First-principles data

crystal, space group, system, theory, result, experiment
Nb4ZnGe, P4/mcc, -, DFT (r2SCAN), absorptive part of the interband relative permittivity at 0.5 eV 63; absorptive part of the interband relative permittivity at 0.75 eV 43; absorptive part of the interband relative permittivity at 1 eV 37; absorptive part of the interband relative permittivity at 1.25 eV 36; absorptive part of the interband relative permittivity at 1.5 eV 34; absorptive part of the interband relative permittivity at 2 eV 27, -
Nb10Ge6C, P-31m, -, DFT (r2SCAN), elastic constant C11 362 GPa; elastic constant C12 139 GPa; elastic constant C13 109 GPa; elastic constant C33 339 GPa; elastic constant C44 102 GPa; elastic constant C15 11.6 GPa, -
C6H4O4N2·H2O, P-1, (10-2) surface, r²SCAN+rVV10, specific surface energy 0.15 J/m^2, -
YHfRu2, P4/mmm, -, DFT (r2SCAN), total DOS at the Fermi energy calculated with SOC 0.39 per eV per atom; cohesive energy per atom with spin-orbit coupling (SOC) 6.18 eV atom⁻¹, -
wakefieldite (YVO4), -, "scandium dopant on an yttrium site, 1 out of 6", hybrid DFT (HSE06), calculated largest energy gap near the Fermi level 4.513 eV; calculated HOMO-LUMO gap 4.513 eV, "undoped YVO4 (zircon, I41/amd): band gap = 3.8 eV (single crystal, optical absorption and reflectance)"
Rh4ZnIn3, P4/mmm, -, DFT (r2SCAN), Drude plasma frequency 4.45 eV; root-mean-square Fermi velocity 7.69 ×10⁵ m/s; λ × ρ0 21.4 ×10⁻¹⁶ Ω m²; lowest plasma frequency ωp 4.05 eV; maximum plasma frequency 4.63 eV; product of resistivity and electron mean free path along the most favourable axis 19.9 ×10⁻¹⁶ Ω m², -
IrPTe, P213, -, DFT (r2SCAN), Fröhlich coupling constant α for electrons 0.224; electron polaron binding energy Ep 7.5 meV; electron effective mass including polaronic renormalisation 0.71 m₀; αh 0.169; binding energy of the hole polaron 5.7 meV; hole effective mass including the polaron correction 0.38 m₀, -
Lu2Co3Si5, C2/c, -, DFT (r2SCAN), shear modulus 94.3 GPa; modulus of elasticity 235 GPa; Poisson ratio (ν) 0.25; mass density 7.87 g/cm³; bulk modulus under hydrostatic loading 155 GPa; universal elastic anisotropy index 0.14, -